DFT (r2SCAN) run on hexagonal magnesium oxide (MgO) in P63mc finished: mean phonon frequency (Mg) = 363 cm-1, mean phonon frequency (O) = 452 cm-1
DFT (r2SCAN) run on tetragonal Mg2SrY in P4/mmm finished: electrons per atom (filled shells, Y 4d) = 2.6, band centre from the Fermi level (filled shells, Y 4d) = -1.05 eV
hybrid DFT (HSE06) run on rhombohedral Cl6In2LaNa in R3 finished: calculated smallest direct gap = 4.666 eV
HSE06 with spin–orbit coupling run on RbNaS in P4/nmm, electrons finished: Seebeck coefficient at 900 K (doping 1e+18 per cm³) = -481 μV/K, Seebeck coefficient at 900 K (doping 1e+19 per cm³) = -286 μV/K, Seebeck coefficient at 900 K (doping 1e+20 per cm³) = -116 μV/K
DFT (r2SCAN) run on tetragonal As4La2Pd3Pt in P-4m2 finished: density = 9.19 g/cm³
DFT (r2SCAN) run on trigonal B2F2O3Pb in P31m, T = 600 K finished: median speed (heat carriers along the worst direction) = 2.2 km/s, median lifetime (heat carriers along the worst direction) = 21 ps
DFT (PBEsol) run on CaAgAs in P63mc finished: elastic constant C44 = 36.62 GPa, Poisson's ratio (Hill average) = 0.265, longitudinal speed of sound in a polycrystal = 4.244 km/s, transverse speed of sound in a polycrystal = 2.400 km/s, elastic Debye temperature = 286.9 K [experiment: CaAgAs (P-62m): Debye temperature = 278 K (single crystal, calorimetric, low-temperature Cp/T fit with T^3 and T^5 terms)]
DFT (r2SCAN) run on SrAgZn2 in R3m finished: interband ε2 (0.5 eV) = 33, interband ε2 (0.75 eV) = 20, interband ε2 (1 eV) = 16, interband ε2 (1.25 eV) = 12, interband ε2 (1.5 eV) = 8.0, interband ε2 (2 eV) = 7.4
DFT-LDA run on monoclinic BiGeSbTe4 in C2/m finished: mean electron effective mass = 0.09 electron masses
r²SCAN+rVV10 shifted to the HSE06 gap run on tetragonal Cl5FReTl2 in I4mm finished: refractive index at 589 nm (across c) = 2.11, refractive index at 589 nm (along c) = 2.06
DFT (r2SCAN) run on Sr6ZnRu2O12 in C2/m finished: elastic constant (C46) = 0.1 GPa
DFT (r2SCAN) run on tetragonal Ba2Ga5Ru2 in P4/mmm finished: reflectance (450 nm) = 41 %, reflectance (550 nm) = 36 %, reflectance (633 nm) = 36 %, reflectance (650 nm) = 36 %